Simulation summary

When unstrained Na2Se (Fm-3m) is measured, the volume is 26.31 Å³/atom (diffraction). When antifluorite Na$_{2}$Se (Fm$\bar{3}$m) (under uniaxial strain of -1.5% in the [001] direction) is calculated with DFT (PBEsol), the mean atomic volume is 25.7 Å³/atom. We ran DFT (PBEsol) on TaAl2 (P6/mmm) and found that its C$_{13}$ is 84.29 GPa, its C$_{33}$ is 331.6 GPa, its C$_{44}$ is 88.86 GPa, its Poisson's ratio (Voigt–Reuss–Hill average) is 0.338, its isotropic aggregate V$_{P}$ is 5.162 km s⁻¹ and its v$_{t}$ (polycrystal) is 2.554 km s⁻¹.